| crystal | symmetry | case | lab value | theory | remark | result |
|---|---|---|---|---|---|---|
| RbNa2CuO2 | I4/mmm | - | - | DD-r2SCANH with spin-orbit coupling | - | lowest direct band-to-band transition energy minus band gap in DD-r2SCANH 0.46 eV |
| beta-lithium aluminide | - | +2% biaxial (001) strain at constant perpendicular cell length | unstrained LiAl (NaTl type, Fd-3m): resistivity = 10 μΩ cm (approximate value) | DFT-PBEsol | - | electron-phonon resistivity at 300 K 34.4 μΩ cm |
| Mn2Co5As | P4/mmm | - | - | DFT-r2SCAN | - | magnetic moment per atom 1.92 μB/atom |
| CsPbBr<sub>3</sub> (cesium lead tribromide) | R-3m | - | CsPbBr3 (Pnma): volume = 39.83 Å³/atom (diffraction) | HSEsol | - | atomic volume 41.1 A^3/atom |
| Na<sub>2</sub>CS<sub>3</sub> (sodium thiocarbonate) | P-62m | - | - | r2SCAN, static, by perturbation theory | - | zero-frequency second-order non-linear optical coefficient d of the powder 7.21 pm/V; maximum static SHG coefficient for parallel polarizations 10.45 pm/V |
| LiGeBO3 | P-3 | - | - | DFT-HSE06 | - | computed smallest direct gap 4.58 eV; density 2.97 g/cm3 |
| rock-salt CsF | Fm-3m | - | volume = 27.11 Å³/atom (diffraction) | DFT-PBE | - | atomic volume 28.5 A^3/atom |
| AlB<sub>2</sub>N<sub>3</sub> | I-4m2 | +0.8% biaxial strain parallel to (001) | - | DFT-PBEsol | - | (001) out-of-plane strain -0.461 % |
| Hf2PdGe2 | I4/mmm | - | - | DFT-r2SCAN | - | atomic volume 18.8 A^3/atom |
| Ba(SeH)<sub>2</sub> | Pnma | - | - | r2SCAN+rVV10 | - | density 3.87 g/cm3; energy relative to the most stable decomposition products 27 meV/atom; cohesive energy of the solid 3.42 eV atom⁻¹ |
| Ca<sub>2</sub>RhPdH<sub>6</sub> | Fm-3m | - | - | DFT-r2SCAN | - | ρ(300 K) for 8 nm × 8 nm wire from r2SCAN 11.3 μΩ cm |
| Zr2NCl2 | P-3m1 | - | - | r2SCAN+rVV10 | - | average in-plane plasma frequency 5.26 eV |
| antifluorite sodium selenide | - | +3% biaxial strain parallel to (001) | - | DFT-PBEsol | - | aggregate compressional wave velocity V<sub>P</sub> 3.963 km s⁻¹; S-wave velocity of the polycrystalline material 2.370 km s⁻¹; θ<sub>D</sub> from elastic constants 260.1 K |
| YSc<sub>2</sub>AlN<sub>4</sub> | Cmmm | - | - | PET-OMAD-S+D3(BJ) (machine-learned potential) | - | Voigt–Reuss–Hill shear modulus 137.0 GPa; aggregate Young's modulus Y (VRH) 337.5 GPa; Poisson's ratio (Voigt–Reuss–Hill average) 0.232; aggregate compressional wave velocity V<sub>P</sub> 8.890 km s⁻¹; S-wave velocity of the polycrystalline material 5.254 km s⁻¹; θ<sub>D</sub> from elastic constants 780.4 K |
| Li<sub>2</sub>BiInF<sub>6</sub> | C222<sub>1</sub> | - | - | DFT-r2SCAN | - | density 5.17 g/cm3; energy relative to the most stable decomposition products 146 meV/atom; cohesive energy of the solid 3.92 eV atom⁻¹; density of states at the Fermi energy 0.00 per eV per atom |
| NaSbO2 | C2/m | - | - | DFT-r2SCAN | - | density 4.69 g/cm3; energy relative to the most stable decomposition products 83 meV/atom |
| BAlPSb | P3m1 | - | - | PET-OMAD-S (machine-learned potential) | without LO-TO splitting | highest optical phonon frequency at Γ 653 1/cm |
| Ta<sub>2</sub>NbC<sub>2</sub>Si | I4mm | - | - | MACE-MPA-0 (machine-learned potential) | - | B<sub>0</sub> 210 GPa |
| Hg<sub>9</sub>O<sub>6</sub>Br<sub>2</sub> | P1 | - | - | r2SCAN+D4 | - | atomic volume 19.7 A^3/atom |
| NaCu<sub>2</sub>VSe<sub>4</sub> | P2 | non-spin-polarized | - | r2SCAN+rVV10 | - | atomic volume 24.0 A^3/atom |
| Sc<sub>3</sub>Al | P6<sub>3</sub>/mmc | - | - | DFT-PBE | - | magnetic moment per atom 0.21 μB/atom |
| Al<sub>2</sub>PN | P-4m2 | - | - | DFT-PBEsol | - | N(E) within ~0.4 eV of E<sub>F</sub> 0.146 states/eV per atom; Voigt–Reuss–Hill shear modulus 59.73 GPa; aggregate Young's modulus Y (VRH) 154.5 GPa; frequency of the highest optical mode at Γ in the computed cell 531.6 1/cm; AlP–AlN mixing energy (F-43m endmembers as reference) 274.0 meV/atom; Poisson's ratio (Voigt–Reuss–Hill average) 0.293 |
| Na<sub>3</sub>LiTe<sub>2</sub> | Pn-3m | - | - | PET-OMAD-S (machine-learned potential) | - | formation enthalpy -0.90 eV atom⁻¹ |
| YPaPoO<sub>6</sub> | Cmcm | - | - | DFT-r2SCAN | - | magnetic moment per atom 0.00 μB/atom |